crystal; space group; case; observed; theory; remark; result
Sr2Zn2O2SeS; #156; Va_O, on the 1c lattice site with fractional coordinates 2/3, 1/3, 0.94; -; r2SCAN with HSE06 band edges; further charges may be stable; emission width at 300 K (hole capture at charge 0) 0.47 eV
In2S3; #9; -; In2S3 (β, tetragonal, spinel type, I41/amd): smallest direct gap 2.03 eV; G₀W₀@r2SCAN; -; "least direct gap by G0W0 from r2SCAN 2.53 eV; excess of the least direct gap over the band gap by G0W0 from r2SCAN 0.00 eV"
Cs2SnF6; #225; using the Cs2GeF6 cell parameters; -; HSE06@PBE; -; calculated band gap 8.10 eV
CdHg5S2Se4; P1; +1% biaxial strain in the (001) plane; -; Stillinger-Weber (force field); -; "energy relative to the unstrained cell 1.572 meV/atom; mean in-plane stress, positive in tension 0.920 GPa"
SrRh6Ge3Si; #187; neutral Ge_Rh (12-fold site), 33 atoms per supercell; -; r2SCAN; -; density of states within about 0.4 eV of the Fermi level 0.373 states/eV per atom
CsLu7S11; #64; -; a = 15.228, b = 13.357, c = 18.777 Å (293 K, diffraction, on the paper's own axes); PBE+D3; -; "lattice constant a 15.107 Å; lattice constant b 13.269 Å; lattice constant c 18.653 Å"
CoTeI; C2/m; sheet, 2 layers; -; r2SCAN+rVV10; -; cleavage energy 0.30 J/m2
BaOsF6 (11-20); #166; slab thickness = 11.3 Å; -; HSE06; -; surface energy 0.19 J/m2
ZrTi2Ni4As4; #6; mobile electrons; -; HSE06 + spin-orbit coupling; -; "highest power factor over relaxation time (300 K) 1.5 ×10¹⁰ W/(m K² s); highest power factor over relaxation time (600 K) 3.9 ×10¹⁰ W/(m K² s); highest power factor over relaxation time (900 K) 2.9 ×10¹⁰ W/(m K² s)"
Na4SnS4; #114; -; -; r2SCAN; -; "mean Bader charge (Na) 0.86 e; mean Bader charge (Sn) 1.58 e; mean Bader charge (S) -1.25 e"
MgZn4S3Te2; #8; neutral Va_Te (next to 1 Mg and 3 Zn), vs. pure elements, 30 atoms/cell; -; PBEsol; -; formation energy 2.40 eV
ScCl3·6H2O; #14; -; -; r2SCAN+rVV10; -; "energy above hull 0.0 meV/atom; cohesive energy 3.79 eV/atom; density 1.78 g/cm³"
BaCuSn3; #107; -; -; PBEsol; without LO-TO splitting; highest zone-center phonon frequency 179 cm-1
BaGeSiS4; #11; Va_Ge; -; r2SCAN+rVV10 with HSE06 band edges; -; zero phonon line (electron capture at charge 0) 1.99 eV
Mg2SnS4; Pnma; Sb on Sn's site; -; DD-RSH-CAM; -; "transition level above valence band (+1/0) 2.57 eV; transition level below conduction band (+1/0) 1.31 eV; transition level above valence band (0/-1) 2.73 eV; transition level below conduction band (0/-1) 1.16 eV"
BaPt2Ge2; #15; -; -; r2SCAN; -; "unscreened plasma energy of free electrons 2.87 eV; least unscreened plasma energy over polarisations 2.48 eV; lowest plasmon 12.04 eV; sunlight absorbed by an opaque piece 49 %; daylight through a 10 nm film 34 %; width of hyperbolic range 0.00 eV"